DFT results

[DFT-r2SCAN] Y2Ir2ZnAl (Ibam, No. 72): formation energy relative to the convex hull = 45 meV/atom, cohesive energy E_c = 5.43 eV atom⁻¹, N(E_F) = 0.55 per eV per atom, Sommerfeld parameter γ from the bare DOS at E_F = 7.80 mJ/(mol K²), ρ = 9.38 g/cm³, DFT+SOC formation energy = -0.822 eV atom⁻¹
[PBEsol+DMFT] CaPbHfNbO6 (P4/nmm): electronic specific heat coefficient = 15.19 mJ/(mol K²)
[DFT-PBEsol] AuAl (P4/nmm, No. 129): mean linear expansion coefficient α at 300 K = 15.13 10⁻⁶/K, in-plane (⊥ c) coefficient of linear thermal expansion at 300 K = 17.32 10⁻⁶/K, α_c at 300 K = 10.77 10⁻⁶/K, Gruneisen gamma at 300 K = 2.144, C_P(T = 300 K) = 48.46 J/(mol K), entropy S at T = 298.15 K = 74.30 J/(mol K)
[DFT-r2SCAN] CsPaOsO6 (Imma, No. 74): formation energy relative to the convex hull = 40 meV/atom, cohesive energy E_c = 5.92 eV atom⁻¹, N(E_F) = 0.56 per eV per atom, Sommerfeld parameter γ from the bare DOS at E_F = 11.79 mJ/(mol K²), ρ = 6.90 g/cm³, DFT+SOC formation energy = -2.359 eV atom⁻¹
[DFT-r2SCAN] Hf2Ir3Al (P6_3/mmc, No. 194): formation energy relative to the convex hull = 87 meV/atom, cohesive energy E_c = 7.26 eV atom⁻¹, N(E_F) = 0.66 per eV per atom, Sommerfeld parameter γ from the bare DOS at E_F = 9.30 mJ/(mol K²), ρ = 16.3 g/cm³, DFT+SOC formation energy = -0.982 eV atom⁻¹
[PBEsol+DMFT] NbW4(110) slab (C2/m, No. 12), 4.2 Å film: electronic specific heat coefficient = 13.335 mJ/(mol K²)
[DFT-r2SCAN] TiPdZnAl (F-43m): formation energy relative to the convex hull = 71 meV/atom, cohesive energy E_c = 3.99 eV atom⁻¹, N(E_F) = 0.45 per eV per atom, Sommerfeld parameter γ from the bare DOS at E_F = 4.28 mJ/(mol K²), ρ = 6.90 g/cm³
[DFT-r2SCAN] ScHf2NiCu2Al3 (Amm2, No. 38): formation energy relative to the convex hull = 9 meV/atom, cohesive energy E_c = 4.98 eV atom⁻¹, N(E_F) = 0.51 per eV per atom, Sommerfeld parameter γ from the bare DOS at E_F = 10.71 mJ/(mol K²), ρ = 7.73 g/cm³, DFT+SOC formation energy = -0.540 eV atom⁻¹
[r²SCAN, harmonic] Sr2Ge3O8 (C2/m, No. 12): ω_upper/ω_lower of the lowest phonon gap (r2SCAN, 1 if none) = 1, vibrational zero-point energy at the r²SCAN level = 69.6 meV/atom, r2SCAN phonon entropy S_ph(298 K) = 242 J/(mol K)
[DFT-r2SCAN] Chevrel-phase TlMo6Se8: formation energy relative to the convex hull = 44 meV/atom, cohesive energy E_c = 4.34 eV atom⁻¹, N(E_F) = 0.59 per eV per atom, Sommerfeld parameter γ from the bare DOS at E_F = 20.8 mJ/(mol K²), ρ = 7.02 g/cm³, DFT+SOC formation energy = -0.593 eV atom⁻¹
[DFT-r2SCAN] nickel monoaluminide (NiAl) (C2/m, No. 12): lowest zone-centre optic mode frequency (negative when imaginary) = 156.0 1/cm, mean linear expansion coefficient α at 300 K = 10.40 10⁻⁶/K, Gruneisen gamma at 300 K = 1.697, C_P(T = 300 K) = 45.10 J/(mol K), entropy S at T = 298.15 K = 48.18 J/(mol K); vs measured: NiAl (B2 (CsCl type), Pm-3m): linear thermal expansion coefficient = 15.1 10⁻⁶/K; NiAl (CsCl type, Pm-3m): standard entropy = 12.93 cal/(mol K) (298 K); NiAl (Pm-3m): heat capacity = 45.9 J/(mol K) (300 K)
[r²SCAN, harmonic, at constant volume] Y7ScV8O32 (I-4, No. 82): C_v (r2SCAN, harmonic, T = 298 K) = 883 J/(mol K)